Computed values

r2SCAN meta-GGA run on BeSnAsP (Cc), at 300 K finished: lattice thermal conductivity = 28 W/(m K), isotopically pure lattice thermal conductivity = 30 W/(m K), lattice thermal conductivity in 100 nm grains = 7.8 W/(m K), lattice thermal diffusivity = 17 mm²/s, isochoric heat capacity = 1.67 MJ/(m³ K), heat capacity weighted anharmonic linewidth percent of frequency = 0.40
r2SCAN shifted to the HSE06 gap with spin–orbit coupling run on Pb4CaSe5 (I4/mmm) finished: calculated onset above band gap = 0.00 eV, onset of direct absorption at 10 per μm = 1.25 eV, direct absorption at 589 nm = 34 per μm, efficiency of an ideal solar cell 0.5 μm thick by direct absorption = 15.4 %
r2SCAN+rVV10 run on Cr4GaTe8 (F-43m) finished: magnetisation = 0.37 T, spin polarisation at Fermi level = 68 %
PET-OMat-S (machine-learned potential) run on AlPt3 (Fm-3m) finished: lowest optical phonon at the zone centre (negative if imaginary) = 81.85 cm⁻¹
r2SCAN meta-GGA run on Mn (I-43m) (remark: doubtful) finished: density of states within about 0.4 eV of the Fermi level = 0.838 states/eV per atom, spin polarisation near the Fermi level = -6.42 %, largest spin moment on one atom = 4.247 μB [experiment: ordered moment 1.7 μB (for Mn)]
r2SCAN+D3(BJ) run on Al2Au2Se3Te (C2), under 6 GPa pressure finished: lowest optical phonon at the zone centre (negative if imaginary) = 46.04 cm⁻¹, mean electronic relative permittivity = 9.774, long-wavelength refractive index (mean over directions) = 3.126
r2SCAN+U run on CoNiO3 (P-1) finished: electron density of states mass = 8.7 m_e, effective density of conduction states at 300 K = 6.4e+20 per cm³, distance to the next conduction band of its spin = 0.05 eV, hole mass = 3.0 m_e, hole density of states mass = 7.0 m_e, effective density of valence states at 300 K = 4.7e+20 per cm³
r2SCAN meta-GGA run on Zn3Cu2Ca2 (C2/m) finished: colour CIELAB (L*) = 84, colour CIELAB (a*) = 4, colour CIELAB (b*) = 8, colour CIELAB (C*) = 9
r2SCAN+rVV10 run on C26H26S2 (P-1) finished: energy above hull = 93 meV/atom, cohesive energy = 5.01 eV/atom, density = 1.37 g/cm³
r2SCAN meta-GGA run on ZnLa2O4(010) (C2/m), top layer ZnLa2O4, then ZnLa2O4 finished: filled surface states above valence top = 0.12 eV, empty surface states below conduction bottom = 0.18 eV, tensile surface stress averaged over directions = 0.8 N/m
r2SCAN+U run on Mn3NbO8 (Cc) finished: elastic constant (C11) = 214 GPa, elastic constant (C12) = 99.9 GPa, elastic constant (C13) = 81.9 GPa, elastic constant (C22) = 238 GPa, elastic constant (C23) = 74.3 GPa, elastic constant (C33) = 196 GPa
rVV10 run on Al3Cr4Nb (P4/mmm) finished: volume = 14.4 Å³/atom
r2SCAN+rVV10 run on Ag3PaCl8 (C222) finished: electron density of states mass = 28 m_e, effective density of conduction states at 300 K = 3.7e+21 per cm³, distance to the next conduction band = 0.20 eV, hole mass = 1.7 m_e, hole density of states mass = 4.3 m_e, effective density of valence states at 300 K = 2.2e+20 per cm³
DD-RSH-CAM run on Ruddlesden-Popper Ba2SnO4 (I4/mmm), -0.8% biaxial strain in the (001) plane finished: calculated smallest direct gap = 6.140 eV
r2SCAN meta-GGA run on Ca2P2O7 (P21/c), at 300 K finished: lattice thermal conductivity = 1.4 W/(m K), isotopically pure lattice thermal conductivity = 1.4 W/(m K), lattice thermal conductivity in 100 nm grains = 1.3 W/(m K), lattice thermal diffusivity = 0.63 mm²/s, isochoric heat capacity = 2.13 MJ/(m³ K), heat capacity weighted anharmonic linewidth percent of frequency = 4.3
r2SCAN meta-GGA run on SnRh2Tl2S6 (P-31m) finished: hole mass (in the ab plane) = 2.5 m_e, hole mass (along c) = 0.37 m_e
HSE06 hybrid DFT run on sinoite (Si2N2O), substitutional F on the O site adjacent to substitutional B on the Si site (F_O–B_Si) (remark: B_Si–F_O(-2) is lower with its parts further apart; the host may rearrange around B_Si–F_O(-2)) finished: binding energy (positive if they attract) (B_Si(-1) + F_O(-1) → B_Si–F_O(-2)) = -1.47 eV
r2SCAN+D3(BJ) run on Ga3TeSe2 (Cm), biaxially strained by +1% in the (001) plane, cell otherwise fixed finished: lowest optical phonon at the zone centre (negative if imaginary) = 50.57 cm⁻¹
r2SCAN with spin–orbit coupling run on PbFCl-type YSF, CB electrons finished: highest power factor over relaxation time (300 K) = 3.2 ×10¹⁰ W/(m K² s), highest power factor over relaxation time (600 K) = 8.8 ×10¹⁰ W/(m K² s), highest power factor over relaxation time (900 K) = 16 ×10¹⁰ W/(m K² s)
r2SCAN with HSE06 band edges run on palmierite-type Ba3P2O8, substitutional Na on the Ba site (Na_Ba), Wyckoff 6c, x = 0, y = 0, z = 0.21, in the chemical potential limit that most favors the defect finished: formation energy with Fermi level at valence band top (charge +1) = 0.91 eV, formation energy with Fermi level at valence band top (charge -1) = 2.27 eV
an independent-particle absorption spectrum (r2SCAN, shifted to HSE06's gap) run on Mg3As2I12 (P-3) finished: calculated height of the onset of absorption above the band gap = 0.09 eV, birefringence at 589 nm = 0.186, refractive index at 589 nm = 2.24
r2SCAN meta-GGA run on TiBi8F6(021) (C2/m) (remark: perhaps lowered by a distortion) finished: surface energy = 0.12 J/m2
r2SCAN+U run on double perovskite WCoBa2O6, temperature: 300 K finished: median free path (heat carriers) = 23 nm, median speed (heat carriers) = 2.7 km/s, median lifetime (heat carriers) = 8.9 ps
vdW-DF run on ZnNa2SiSe4 (I-4), under 4 GPa pressure finished: electron effective mass = 0.23 m_e